RaSb2Cl12 in P1 was studied in r2SCAN+rVV10, where its mean atomic volume equals 28.3 Å³/atom.
Within r2SCAN meta-GGA, Zn₃CoSe₄ in No. 115 is found to have a mean atomic volume of 22.4 Å³/atom.
Within PET-OMAD-S (machine-learned potential), Ag₂ZnSnS₄ in No. 121 (-0.5% biaxial strain in the (110) plane) is found to have a mean atomic volume of 22.1 Å³/atom.
CsTi5Te8 in C2/m was studied in r2SCAN+rVV10, where its mean atomic volume equals 27.5 Å³/atom.
Within r2SCAN meta-GGA, YSc₅Ni₄ in No. 123 is found to have a mean atomic volume of 18.1 Å³/atom.
Sc₂CF₂ in No. 164 was studied in r2SCAN+rVV10, where its mean atomic volume equals 12.2 Å³/atom.
ZnAl₂GeO₆ in No. 146 was studied in sX-LDA, where its mean atomic volume equals 8.6 Å³/atom.
Within HSE03, Cr3MnGa2 in P4mm is found to have a mean atomic volume of 12.0 Å³/atom.
Within r2SCAN+D3(BJ), COS in No. 160 (at 0.5 GPa) is found to have a mean atomic volume of 19.6 Å³/atom.
Y5LaN6 in C2/m was studied in PET-MAD-S 1.6 (machine-learned potential), where its mean atomic volume equals 15.3 Å³/atom.
CuInO3 in R3m was studied in r2SCAN meta-GGA, where its mean atomic volume equals 11.3 Å³/atom.
Within PET-OMat-S (machine-learned potential), Y2CoCuO6 in R-3 is found to have a mean atomic volume of 10.8 Å³/atom.
Within r2SCAN+rVV10, CuMgAlTe₃ in No. 9 is found to have a mean atomic volume of 29.1 Å³/atom.
Within r2SCAN+rVV10, ordered In₀.₂₅Al₀.₇₅Te in No. 186 is found to have a mean atomic volume of 32.3 Å³/atom.
Within LC-ωPBE, ordered FrBr₀.₇₅I₀.₂₅ in No. 65 is found to have a mean atomic volume of 54.5 Å³/atom.
Experiment gives Br (Cmce) at ambient pressure a volume of 32.57 Å³/atom (123 K, diffraction). Br in No. 12 (at 4 GPa) was studied in r2SCAN+D3(BJ), where its mean atomic volume equals 27.0 Å³/atom.
Within r2SCAN meta-GGA, Cs₂NaSbClF₅ in No. 107 is found to have a mean atomic volume of 20.9 Å³/atom.
Within r2SCAN+U, Li₂MnSn₃O₈ in No. 166 is found to have a mean atomic volume of 12.4 Å³/atom.
When MgB2 (P6/mmm) is measured, the volume is 9.68 Å³/atom (diffraction). AlB2-type MgB2 in P6/mmm was studied in optB86b-vdW, where its mean atomic volume equals 9.6 Å³/atom.
LiTaRuSi in No. 216 was studied in r2SCAN meta-GGA, where its mean atomic volume equals 13.6 Å³/atom.
Pb7STe6 in C2/m (+1% biaxial strain in the (001) plane) was studied in GFN1-xTB (tight binding), where its mean atomic volume equals 29.1 Å³/atom.
Cs₃Rb₂AuSbP in No. 160 was studied in PET-OMAD-S (machine-learned potential), where its mean atomic volume equals 37.8 Å³/atom.
Within r2SCAN meta-GGA, MgPt₈In₂ in No. 71 is found to have a mean atomic volume of 16.8 Å³/atom.
Within r2SCAN+U, Ni₂WO₆ in No. 147 is found to have a mean atomic volume of 13.2 Å³/atom.